First-principles data

At the r²SCAN level, Sc2Fe3Co (space group P6_3/mmc, #194) shows a calculated E_gap of 0.00 eV. At the r²SCAN level, LaTaAsO (space group P4/nmm, #129) shows a calculated E_gap of 0.00 eV. According to HSE, KOsO3 (space group Pm-3m) has a calculated E_gap of 0.00 eV. At the MS-PBEl level, Mg2VTaN4 (space group P2/m, #10) (on the lattice of Mg2TiTaN4) shows a calculated E_gap of 0.00 eV. According to r²SCAN, Bi3PdO7 (space group C222_1, #20) has a calculated E_gap of 0.00 eV. According to r²SCAN, alpha-PbO (space group P4/nmm, #129) (+2% uniaxial strain along [110], other dimensions held) has a calculated E_gap of 1.64 eV. As measured, unstrained PbO (tetragonal alpha-PbO, P4/nmm) has a band gap of 1.9 eV (optical measurement). According to HSE12s, WSi3C4 (space group Amm2, #38) has a calculated E_gap of 0.00 eV. According to HSE, Sr2AgGa (0 1 0) (space group Amm2, #38) (4.5 Å film) has a calculated E_gap of 0.00 eV.